DFT results

We ran r2SCAN on Rb2PoTe3O12 in R-3m, No. 166 and found that its band gap E_g neglecting spin-orbit coupling (r2SCAN) is 2.31 eV.
When FrHgPo in Immm, No. 71 is calculated with r2SCAN, the band gap E_g neglecting spin-orbit coupling (r2SCAN) is 0.19 eV.
We ran r2SCAN on LiY2TaO6 in R3, No. 146 and found that its band gap E_g neglecting spin-orbit coupling (r2SCAN) is 5.03 eV.
When Cu3TaSe3S in R3m, No. 160 is calculated with r2SCAN, the band gap E_g neglecting spin-orbit coupling (r2SCAN) is 1.82 eV.
When In2TeS2 in I41md is calculated with r2SCAN, the band gap E_g neglecting spin-orbit coupling (r2SCAN) is 2.05 eV.
When Li2AgCuBr4 in Pmn21, No. 31 is calculated with r2SCAN, the band gap E_g neglecting spin-orbit coupling (r2SCAN) is 2.05 eV.
We ran r2SCAN on KSrScBr6 in P-31c, No. 163 and found that its band gap E_g neglecting spin-orbit coupling (r2SCAN) is 3.76 eV.
We ran r2SCAN on CaPbGa4O8 in Imm2, No. 44 and found that its band gap E_g neglecting spin-orbit coupling (r2SCAN) is 3.93 eV.
We ran r2SCAN on C4H10N16O8 in P-1, No. 2 and found that its band gap E_g neglecting spin-orbit coupling (r2SCAN) is 2.30 eV.
We ran r2SCAN on potassium tetrachloroiodate(III) in I4/mcm, No. 140 and found that its band gap E_g neglecting spin-orbit coupling (r2SCAN) is 2.60 eV.
We ran r2SCAN on KVO2(IO3)2 in P21/c, No. 14 and found that its band gap E_g neglecting spin-orbit coupling (r2SCAN) is 3.05 eV.
When rubidium calcium niobate in P4/mmm, No. 123 is calculated with r2SCAN, the band gap E_g neglecting spin-orbit coupling (r2SCAN) is 2.09 eV.
We ran r2SCAN on (NH4)2Cd3(SO4)3(OH)2·2H2O in Cmc21, No. 36 and found that its band gap E_g neglecting spin-orbit coupling (r2SCAN) is 4.22 eV.
In the lab, Bi1.5In0.5Se3 (alloy, R-3m) shows a band gap of 0.6 eV (film, optical). When Bi3InSe6 in R3m, No. 160 is calculated with r2SCAN, the band gap E_g neglecting spin-orbit coupling (r2SCAN) is 0.81 eV.
When CaTc2O8 in P-3m1, No. 164 is calculated with r2SCAN, the band gap E_g neglecting spin-orbit coupling (r2SCAN) is 3.53 eV.